DFT results

Crystal; Symmetry; System; expt.; Functional; Result
monoclinic NaY2AgS4; P2/m, no. 10; -; -; r2SCAN; E_f -1.84 eV/atom
CaSiB5; P4mm; -; -; a learned potential, harmonic, on a structure that the potential relaxed and DFT didn't; "frequency of the softest zone-centre optic mode with a machine-learning interatomic potential (negative when imaginary) 167 cm^-1; highest Γ-point phonon frequency without LO-TO splitting (machine-learning potential) 1205 cm^-1; phonon ω_min over cell-doubling q (ML potential, < 0 if imaginary) 50 cm^-1; frequency of the most unstable phonon mode with a machine-learned interatomic potential (negative, or 0 if all modes are stable) 0 cm^-1; highest phonon wavenumber calculated with a machine-learning force field 1205 cm^-1; first moment of the normalised phonon DOS from a machine-learned potential 527 cm^-1"
hcp rhenium; P6_3/mmc, no. 194; -2.4% biaxial strain in the (0001) plane; unstrained Re (P63/mmc): volume 14.71 Å³/atom (diffraction); PBE; cell volume per atom 14.5 Å^3/atom
orthorhombic Ba2ZnSb2; Ibam, no. 72; -; -; r2SCAN; electronic contribution to the dielectric constant 10.15